First-principles data

trigonal NaGdF4 (P3)
functional: r2SCAN meta-GGA
density: 5.68 g/cm³
energy relative to competing phases: -33 meV/atom
atomization energy per atom: 5.39 eV atom⁻¹

tetragonal CaZnO2 (I41/amd)
functional: r2SCAN meta-GGA
electron effective mass m*: 0.35 m_0

orthorhombic Ba2SiO4 (Pnma)
functional: G0W0 with spin-orbit coupling
computed electronic band gap: 7.5 eV

tetragonal Be2SiC2 (P42/nmc)
functional: r2SCAN meta-GGA
computed electronic band gap: 1.2 eV

BaCr3O6 (C2/m)
functional: r2SCAN meta-GGA
density: 4.71 g/cm³
energy relative to competing phases: 14 meV/atom
atomization energy per atom: 5.50 eV atom⁻¹
DOS at E_F: 0.15 per eV per atom

tetragonal NbZr2TiN4 (P4/mmm)
functional: PW91
DOS within ~0.2 eV of E_F: 0.408 states/eV per atom

hexagonal YH3O3 (P63)
functional: DFT (PBEsol)
a-axis length: 6.192 angstrom
cell parameter along the c axis: 3.501 angstrom

Na3HoCl6 (P21/c)
functional: r2SCAN+rVV10
volume per atom: 24 Å³/atom
expt.: volume 25.39 Å³/atom (293 K, diffraction)